Formula & Symmetry & Method & Local spin moment on Mn [Bohr magnetons] & experimental value \\
\hline
Bi2 Mn1 Te4 & R-3m, no. 166 & DFT-PBEsol & 4.15 & ordered moment 4.04 μB (for Mn, 10 K, neutron powder diffraction) \\